Calculated properties

In experiments on CaTiO3 (Pnma), the thermal conductivity is 4.7 W/(m K) (ceramic, 298 K, 2.2% porosity). Within Boltzmann equation in r2SCAN, CaTiO₃ (space group R3c, rhombohedral) (temperature: 300) is found to have an average κ_L (r2SCAN, 300 K) of 5.1 W/m·K, a minimum over directions of the lattice thermal conductivity κ_l at room temperature from r2SCAN Boltzmann transport of 5.02 W/m·K, a ratio of largest to smallest principal lattice thermal conductivity at room temperature from the phonon Boltzmann equation at the r²SCAN level of 1.06, an average phonon broadening relative to mode frequency at room temperature from the BTE with the r2SCAN functional of 3.3 % and a coherence fraction κ_C/(κ_P + κ_C) at room temperature from r2SCAN BTE calculations of 16 %. In experiments on Ba0.5Sr0.5TiO3 (alloy, Pm-3m), the optical gap is 3.2 eV (film, spin-coated at 8000 rpm on Si(100), annealed 850 C, reflectance Tauc plot). BaSrTi2O6 (space group R3m) was studied in G0W0 with spin-orbit coupling, where its computed E_gap equals 4.01 eV. In the lab, BP (F-43m) at ambient pressure shows a volume of 11.77 Å³/atom (diffraction). wurtzite BP (space group P6₃mc, hexagonal) (pressure: 6 GPa) was studied in PBEsol, where its cell volume per atom equals 11.2 Å³ per atom. Within r2SCANh, HfNF (space group P21/c) is found to have a computed E_gap of 3.62 eV. When MgCd(CO3)2 (R-3) is measured, the volume is 10.30 Å³/atom (diffraction). Within r²SCAN, MgCd(CO₃)₂ (space group P-1, triclinic) is found to have a cell volume per atom of 10.4 Å³ per atom. SrPtN (space group P4₂/mmc, tetragonal) was studied in r²SCAN, where its heat of formation equals -0.82 eV per atom. Ti2Ta (space group P6/mmm) was studied in PBEsol, where its heat of formation equals 0.08 eV per atom. Within LDA, Ge₂N₂O (space group Cmc2₁, orthorhombic) is found to have an electron effective mass m* of 0.33 m_0. Within r²SCAN, SrHgPb (space group P6₃/mmc, hexagonal) is found to have a ρ of 8.55 g/cm3, a formation energy with respect to competing phases of 46 meV/atom, a cohesion energy of 2.24 eV per atom and a density of states at the Fermi level of 0.14 per eV per atom. Within r²SCAN, La₃MnN₅ (space group I4/mcm, tetragonal) is found to have a ρ of 6.81 g/cm3, a formation energy with respect to competing phases of -5 meV/atom, a cohesion energy of 5.57 eV per atom and a density of states at the Fermi level of 0.36 per eV per atom. Within PBE+D3(BJ)+SOC, cubic CsGeBr₃ (remark: doubtful: the gap is so narrow that the bands may be inverted) is found to have an electron effective mass m* of 0.05 m_0. Within PBEsol, NiCuAl₃ (space group P3m1, trigonal) is found to have a frequency of the lowest Γ-point optical mode (negative values denote imaginary frequencies) of 166.5 cm-1, an ab-plane electron-phonon resistivity at room temperature of 4.492 μΩ-cm, a ρ_c (phonon-limited, 300 K) of 6.095 μΩ-cm, an EPC constant λ of 0.146 and an electron MFP at room temperature of 30.51 nm. vacancy-ordered double perovskite Cs₂PdBr₆ was studied in optB86b-vdW, where its heat of formation equals -1.08 eV per atom. When SiO2 (phase not stated) is measured, the electron mobility is 20 cm²/(V s) (300 K). SiO₂ (space group I4₁/amd, tetragonal) was studied in PBEsol on HSE06 bands with spin–orbit coupling (remark: doubtful), where its 300 K electron mobility averaged over x, y and z equals 445.8 cm² V⁻¹ s⁻¹, its basal-plane electron mobility at room temperature equals 439.4 cm² V⁻¹ s⁻¹ and its μ_n (∥ c, T = 300 K) equals 458.5 cm² V⁻¹ s⁻¹. Measurements on CsCuHfSe3 (Cmcm) find a band gap of 1.2 eV (powder, diffuse reflectance). CsCuHfSe₃ (space group Cmcm, orthorhombic) was studied in DD-r2SCANH with spin-orbit coupling, where its computed E_gap equals 1.34 eV. Sr₂CoScPO₃ (space group P4/nmm, tetragonal) was studied in r²SCAN, where its ρ equals 4.83 g/cm3, its formation energy with respect to competing phases equals -1 meV/atom, its cohesion energy equals 5.64 eV per atom and its density of states at the Fermi level equals 0.11 per eV per atom.